DFT results

Within HSE06 hybrid DFT, tetragonal BaFeO2F (P4/mmm) is found to have a calculated band gap of 2.90 eV.
In the lab, unstrained CsMgCl3 (P63/mmc) shows a band gap of 8.5 eV. Within PBE0@PBE, hexagonal cesium magnesium chloride (P63/mmc) (+1% equibiaxial strain in (0001), other strain components zero) is found to have a calculated band gap of 7.14 eV.
orthorhombic OsBeSi (Pnma) was studied in r2SCAN meta-GGA, where its calculated band gap equals 0.00 eV.
In the lab, unstrained ZnS (sphalerite, F-43m) shows a band gap of 3.6 eV (at Γ). zinc blende ZnS (F-43m) (+1.5% strain along [111], no Poisson relaxation) was studied in PW91, where its calculated band gap equals 2.11 eV.
tetragonal bismuth nitride (BiN) (P4/nmm) was studied in r2SCAN+D4, where its calculated band gap equals 0.00 eV.
In the lab, NbFeSb (F-43m) shows a band gap of 0.51 eV (at an unstated temperature, from high-temperature transport measurements). niobium iron antimonide half-Heusler was studied in GW (G₀W₀@PBE), where its calculated band gap equals 0.33 eV.
tetragonal ThPtSi (I41md) was studied in r2SCAN meta-GGA, where its calculated band gap equals 0.00 eV.
Within rSCAN, CaCdZnSb2 (P3m1) (+2% biaxial strain in the (0001) plane) is found to have a calculated band gap of 0.00 eV.